Computed values

Formula	Symmetry	Case	experiment	Theory	Remark	Result
V₂CrCo	P4/mmm	-	-	r2SCAN	-	saturation magnetic polarisation J_s 0.29 T; Fermi-level spin polarization 75 %
Co3Si2	R-3m	-	-	PBEsol+DMFT	-	maximum PM-phase persistent d-shell moment 0.214 Bohr magnetons; highest instantaneous on-site magnetic moment of the d electrons 1.380 Bohr magnetons; effective mass enhancement 1.469
Mg₂MnO₃	C2/m	magnesium-site lithium (LiMg), on 1 of 8 sublattice sites	-	r2SCAN	-	theoretical maximum bandgap in the neighbourhood of the Fermi energy 0.731 eV; theoretical gap between the highest occupied and lowest unoccupied levels 0.381 eV
Mg2SiO4	Fd-3m	Bi substituting for Mg, 6.25% Bi	-	PBEsol+D3(BJ)	-	net μ_spin per cell 1 Bohr magnetons; largest atomic spin magnetic moment 0.315 Bohr magnetons
La5Th3Sb8	R-3m	-	-	r2SCAN	-	electrical resistivity due to phonon scattering at 300 K along the least resistive direction 22.71 micro-ohm cm
BaYSe₂F	P4/mmm	-	-	r2SCAN with spin–orbit coupling	-	Seebeck coefficient along a at zero doping and T = 900 K -286 μV/K; undoped c-axis Seebeck coefficient at 900 K -366 μV/K
YIn3S6	P21/m	at 600 K	-	r2SCAN	-	frequency at which the normalised accumulated lattice thermal conductivity reaches 50% 38 cm⁻¹; frequency at which the normalised accumulated lattice thermal conductivity reaches 90% 127 cm⁻¹
Ca2InAlO5	Cmc21	-	-	r2SCAN	-	main component V_zz of the EFG tensor at In 5.65 ×10²¹ V/m²; In-site field-gradient asymmetry parameter 0.51; abs(C_Q) for In 105 MHz; highest zero-field quadrupole resonance frequency of the In nuclei 17.2 MHz; main component V_zz of the EFG tensor at Al 1.84 ×10²¹ V/m²; Al-site field-gradient asymmetry parameter 0.29
Pd₆Au₅As	Cmmm	-	-	r2SCAN	-	net spin moment 0.00 μB per atom
P63/mmc Ta4AlC3(0001) on P-3m1 SnS2(0001)	-	-	-	r2SCAN+rVV10	this method failed a lab check: work of separation	work of interfacial separation 3.20 J m⁻²
Cs₂PaF₇	C2/c	negative charge carriers (e⁻)	-	r2SCAN with spin–orbit coupling	The electrons are so heavy that they may hop rather than move in bands, which the calculation assumes	S (300 K, doping 1e+18 cm⁻³) -811 μV/K; S (300 K, doping 1e+19 cm⁻³) -613 μV/K; S (300 K, doping 1e+20 cm⁻³) -414 μV/K; S (300 K, doping 1e+21 cm⁻³) -211 μV/K
Y2PtSn	P21/m	-	-	r2SCAN	-	E_form -1.12 eV atom⁻¹
Cd3Mg2Te5	R3m	+1.6% biaxial strain in the (0001) plane	Cd0.6Mg0.4Te (alloy, F-43m): band gap 2.35 eV (film, 5 K)	LDA	-	theoretical band gap 0.87 eV
cubic Y2O3	Ia-3	K on Y's site, site 8a at 0 0 0	-	r2SCAN with HSE06 band edges	further charges may be stable	emission linewidth at 300 K for electron capture by the -1 charge state 0.65 eV
PoS	P1	-	-	r2SCAN+rVV10	-	energy above hull (E_hull) 7 meV/atom; E_coh 2.77 eV atom⁻¹; D_calc 6.90 g/cc; heat of formation with spin-orbit effects included 0.006 eV atom⁻¹
NiInS₂	Cc	-	-	r2SCAN	-	main component V_zz of the EFG tensor at Ni 13.0 ×10²¹ V/m²; Ni-site field-gradient asymmetry parameter 0.28; abs(C_Q) for Ni 50.9 MHz; highest zero-field quadrupole resonance frequency of the Ni nuclei 25.8 MHz; main component V_zz of the EFG tensor at In -1.61 ×10²¹ V/m²; In-site field-gradient asymmetry parameter 0.94
V2Mo3Cr2	C2/m	-	-	r2SCAN	-	main component V_zz of the EFG tensor at V 0.56 ×10²¹ V/m²; V-site field-gradient asymmetry parameter 0.09; abs(C_Q) for V 0.706 MHz; highest zero-field quadrupole resonance frequency of the V nuclei 0.151 MHz; main component V_zz of the EFG tensor at Cr -1.45 ×10²¹ V/m²; Cr-site field-gradient asymmetry parameter 0.61
CsCl-type barium sulphide	-	-	bulk modulus 21.4 GPa (8-coordinate, high-pressure phase); BaS (cubic, Fm-3m): density 4.3 g/cm³ (293 K)	r2SCAN+rVV10	-	shear modulus G 26.8 GPa; E 68.7 GPa; Poisson's ratio ν 0.28; D_calc 5.08 g/cc; bulk modulus B 52.2 GPa; universal elastic anisotropy index 2.5
ordered Cs₀.₅Li₀.₅NH₂	P6₂22	-	-	r2SCAN	signs depend on the cell's orientation	clamped-ion electro-optic coefficient r41 0.00 pm/V
PdIn₆Sn₂	Amm2	-	-	HSE06	-	theoretical band gap 0.00 eV
BaPdPtIn5	Imm2	-	-	r2SCAN	-	In 5s orbital occupancy per atom 1.2; band center ε_5s − E_F of occupied In states -5.59 eV; In 5p orbital occupancy per atom 2.1; band center ε_5p − E_F of occupied In states -3.13 eV
CaSc3Pt8	R3m	-	-	r2SCAN	-	Ca 3d projected DOS at the Fermi level (states/eV per Ca atom) 0.28; Sc 3d projected DOS at the Fermi level (states/eV per Sc atom) 0.71; Pt 5d projected DOS at the Fermi level (states/eV per Pt atom) 0.35
Fe₄Ti₂O₉	P-1	-	-	HSE06	-	max abs(m) in Fe atomic spheres 3.95 Bohr magnetons; max abs(m) in O atomic spheres 0.12 Bohr magnetons
CaSnI4	P2/m	-	-	r2SCAN+rVV10	-	energy above hull (E_hull) 0.0 meV/atom; E_coh 3.10 eV atom⁻¹; D_calc 4.54 g/cc; heat of formation with spin-orbit effects included -1.166 eV atom⁻¹
cubic indium germanate	-	indium-site magnesium (MgIn)	-	DD-RSH-CAM	further charges may be stable	acceptor ionization energy (0/1-) 1.62 eV; (0/1-) CTL below the CBM 2.53 eV
Ti₅Mo₄Zn	P4/mmm	-	-	r2SCAN	-	D_calc 7.28 g/cc
C₂₀H₁₄N₂O₂	P-1	-	-	HSE06+D3(BJ)	-	theoretical direct gap E_g,dir 2.707 eV
W₂SnS₅Te	Cm	-	-	r2SCAN	-	hole effective mass (harmonic mean over directions) 0.530 m₀
Pt₅Ga	Cmmm	-	-	HSE06	-	Debye temperature from elastic constants 246.4 K
hafnium pentatelluride	Cmcm	negative charge carriers (e⁻)	-	r2SCAN with spin–orbit coupling	The undoped crystal's own electrons and holes change the coefficient by 10 μV/K or more up to 10¹⁹ per cm³ at 300 K, up to 10²⁰ at 600 K and up to 10²⁰ at 900 K, and the second set's often at heavier doping and lower temperature too. Those values hang on the gap, and on giving electrons and holes the same relaxation time. r2SCAN can close a real gap. HSE06 gives these bands a gap of 0.06 eV	S (300 K, doping 1e+18 cm⁻³) -90 μV/K; S (300 K, doping 1e+19 cm⁻³) -200 μV/K; S (300 K, doping 1e+20 cm⁻³) -194 μV/K; S (300 K, doping 1e+21 cm⁻³) -60 μV/K
Rh₂Pt₅Cu₂	C2/m	-	-	r2SCAN	-	mean atomic volume 14.2 Å³ per atom
ErGa₆	P4/nbm	-	-	r2SCAN	-	temperature coefficient of resistance (TCR) at 300 K 0.34 % per K; specific electrical resistance at 77 K 5.5 micro-ohm cm; resistivity of a 8 nm nanowire along the most favorable of the three axes at 300 K 37 micro-ohm cm; current-weighted electron mean free path at 300 K 10 nm; Drude relaxation time at 300 K 8.3 fs; Wiedemann–Franz estimate of κ_e at T = 300 K 28 W/(m·K)